{"formula": "LuCrF6", "sg": "Imma", "xc": "r2SCAN+U", "largest atomic moment [μB]": 2.41, "magnetisation [T]": 0.00, "lead of parallel spins over the best other order [meV per magnetic atom]": -5}
{"formula": "La2Mn3P4", "sg": "Ibam", "xc": "r2SCAN", "largest atomic moment [μB]": 3.58, "magnetisation [T]": 0.00, "size of the spin polarisation at Fermi level [%]": 0.0, "lead of parallel spins over the best other order [meV per magnetic atom]": -292}
{"formula": "Co1 Mn1 Ru1 Sb1", "sg": "F-43m, cubic", "xc": "r2SCAN", "largest atomic moment [μB]": 3.62, "magnetisation [T]": 1.02, "size of the spin polarisation at Fermi level [%]": 87, "lead of parallel spins over the best other order [meV per magnetic atom]": 165}
{"formula": "K1 Mn1 Sb2", "sg": "I4/mmm, tetragonal", "xc": "r2SCAN+rVV10", "largest atomic moment [μB]": 4.04, "magnetisation [T]": 0.00, "size of the spin polarisation at Fermi level [%]": 0.0, "lead of parallel spins over the best other order [meV per magnetic atom]": -164}
{"formula": "Co2 Mg1 O3", "sg": "C2/m, monoclinic", "xc": "r2SCAN+U", "largest atomic moment [μB]": 2.61, "magnetisation [T]": 0.61, "lead of parallel spins over the best other order [meV per magnetic atom]": -37}
{"formula": "Br4 Mn1 Mo1", "sg": "P-42c, tetragonal", "xc": "r2SCAN+U+rVV10", "largest atomic moment [μB]": 4.45, "magnetisation [T]": 0.00}
{"formula": "K2ReCl6", "sg": "P4/mmm", "expt.": "K2ReCl6 (Fm-3m): ordered moment 2.7 μB (for Re, neutron diffraction)", "xc": "HSE06", "largest atomic moment [μB]": 1.98, "magnetisation [T]": 0.14, "lead of parallel spins over the best other order [meV per magnetic atom]": 22}
{"formula": "B4 Eu1 Ni2 Ru2", "sg": "P4₂mc, tetragonal", "xc": "PBE", "largest atomic moment [μB]": 6.46, "magnetisation [T]": 0.00, "size of the spin polarisation at Fermi level [%]": 0.0, "lead of parallel spins over the best other order [meV per magnetic atom]": -1}
{"formula": "La1 Na1 O4 V1", "sg": "I4mm, tetragonal", "xc": "r2SCAN+U", "largest atomic moment [μB]": 0.70, "magnetisation [T]": 0.00, "lead of parallel spins over the best other order [meV per magnetic atom]": -67}
{"formula": "Al1 B1 Fe1 O4", "sg": "Pnma, orthorhombic", "xc": "r2SCAN+U", "largest atomic moment [μB]": 3.45, "magnetisation [T]": 0.00, "lead of parallel spins over the best other order [meV per magnetic atom]": -11}
{"formula": "EuSi₂ (europium disilicide)", "sg": "P6/mmm, hexagonal", "xc": "r2SCAN", "largest atomic moment [μB]": 6.73, "magnetisation [T]": 0.00, "size of the spin polarisation at Fermi level [%]": 0.0, "lead of parallel spins over the best other order [meV per magnetic atom]": -20}
{"formula": "KFe(SO4)2", "sg": "C2/m", "xc": "r2SCAN", "largest atomic moment [μB]": 3.95, "magnetisation [T]": 0.00, "lead of parallel spins over the best other order [meV per magnetic atom]": -15}
{"formula": "Li2 O6 Ti3", "sg": "C2, monoclinic", "xc": "r2SCAN", "remark": "the magnetic order is undecided", "largest atomic moment [μB]": 0.18, "magnetisation [T]": 0.00, "size of the spin polarisation at Fermi level [%]": 0.0, "lead of parallel spins over the best other order [meV per magnetic atom]": -0.6}
{"formula": "CoF₃ (cobalt(III) fluoride)", "sg": "C2/c, monoclinic", "expt.": "CoF3 (R-3c): ordered moment 4.4 μB (for Co, 4.2 K)", "xc": "r2SCAN+U", "largest atomic moment [μB]": 3.10, "lead of parallel spins over the best other order [meV per magnetic atom]": -129}
{"formula": "NiMnF6", "sg": "R-3", "expt.": "saturation moment per atom 0.569 μB (LiSbF6 type, 4.2 K, magnetization vs 1/H)", "xc": "r2SCAN+rVV10", "remark": "the magnetic order is undecided", "largest atomic moment [μB]": 2.40, "magnetisation [T]": 0.13, "lead of parallel spins over the best other order [meV per magnetic atom]": -3}
{"formula": "Mn2 Si2 Th1", "sg": "I4/mmm, tetragonal", "expt.": "ordered moment 1.75 μB (tetragonal, for Mn)", "xc": "r2SCAN+rVV10", "largest atomic moment [μB]": 3.32, "magnetisation [T]": 0.00, "size of the spin polarisation at Fermi level [%]": 0.0, "lead of parallel spins over the best other order [meV per magnetic atom]": -110}
{"formula": "Be1 Eu1 F7 Y1", "sg": "R3, rhombohedral", "xc": "r2SCAN", "remark": "the magnetic order is undecided", "largest atomic moment [μB]": 6.77, "magnetisation [T]": 0.62, "lead of parallel spins over the best other order [meV per magnetic atom]": 0.0}
{"formula": "MnCrO₄ (manganese chromate)", "sg": "I4₁md, tetragonal", "expt.": "Mn0.5Cr0.5O2 (alloy, orthorhombically distorted rutile, CaCl2 type, Pnnm): saturation moment per atom 0.107 μB", "xc": "r2SCAN", "largest atomic moment [μB]": 2.53, "magnetisation [T]": 1.04, "size of the spin polarisation at Fermi level [%]": 100, "lead of parallel spins over the best other order [meV per magnetic atom]": 11}
{"formula": "Cs3 Ni1 O6", "sg": "P-1, triclinic", "xc": "r2SCAN+U", "largest atomic moment [μB]": 0.79, "magnetisation [T]": 0.00, "lead of parallel spins over the best other order [meV per magnetic atom]": -195}
{"formula": "Ba2 Mn1 O6 Te1", "sg": "Fm-3m, cubic", "expt.": "ordered moment 4.34 μB (for Mn, 2.1 K, neutron powder diffraction)", "xc": "PBE", "largest atomic moment [μB]": 3.73, "magnetisation [T]": 0.00, "size of the spin polarisation at Fermi level [%]": 0.0, "lead of parallel spins over the best other order [meV per magnetic atom]": -129}
{"formula": "Li1 O8 V4", "sg": "C2/m, monoclinic", "xc": "r2SCAN+U", "remark": "the magnetic order is undecided", "largest atomic moment [μB]": 1.14, "magnetisation [T]": 0.00, "size of the spin polarisation at Fermi level [%]": 0.0, "lead of parallel spins over the best other order [meV per magnetic atom]": -3}
{"formula": "F1 Mn3 O4", "sg": "Cmcm, orthorhombic", "xc": "r2SCAN+U", "largest atomic moment [μB]": 3.32, "magnetisation [T]": 0.00, "lead of parallel spins over the best other order [meV per magnetic atom]": -44}
{"formula": "K2NiF4-type Ba₂RuO₄", "xc": "r2SCAN+rVV10", "remark": "the magnetic order is undecided", "largest atomic moment [μB]": 1.12, "magnetisation [T]": 0.22, "size of the spin polarisation at Fermi level [%]": 92, "lead of parallel spins over the best other order [meV per magnetic atom]": 2}
{"formula": "Cl6 Cu1 Ti1", "sg": "P-42₁m, tetragonal", "xc": "r2SCAN+U+rVV10", "remark": "the magnetic order is undecided", "largest atomic moment [μB]": 0.56, "magnetisation [T]": 0.05, "size of the spin polarisation at Fermi level [%]": 100, "lead of parallel spins over the best other order [meV per magnetic atom]": 0.0}